Calculated properties

Task: estimate the r2SCAN+U result for cubic Ba2NiO6Te (Fm-3m, No. 225).
Answer: antiferromagnetic ordering temperature 20 K, mean-field estimate of the ordering temperature 51 K, θ_CW -141 K, spin-wave bandwidth 25 meV, max. magnon speed 16 km s⁻¹ and lowest magnon propagation speed 3.3 km s⁻¹
As measured, Ba2NiO6Te (R-3m) has a Néel temperature of 8.6 K (roughly, by magnetometry, on a polycrystal), a Curie-Weiss temperature of -128 K (along c, from the magnetic susceptibility, on a single crystal) and a highest magnon energy of 10 meV (roughly, at 2 K, by inelastic neutron scattering, on a polycrystal).

Q: What does r²SCAN give for tetragonal intermetallic Ti3Ir2Ga (P4/mmm, No. 123)?
A: The antiferromagnetic ordering temperature is 153 K, the mean-field estimate of the ordering temperature is 275 K, the θ_CW is 254 K and the spin-wave bandwidth is 566 meV.

Task: estimate the r2SCAN+U result for triclinic copper niobium oxide Cu3Nb2O8 (P-1, No. 2).
Answer: antiferromagnetic ordering temperature 9.1 K, mean-field estimate of the ordering temperature 21 K and θ_CW 13 K
Experiment gives it a Néel temperature of 26.5 K (from the magnetic susceptibility, on a single crystal).

Task: estimate the r2SCAN+U result for Ni2GeF8 (C2/m).
Answer: antiferromagnetic ordering temperature 18 K, mean-field estimate of the ordering temperature 64 K and θ_CW -59 K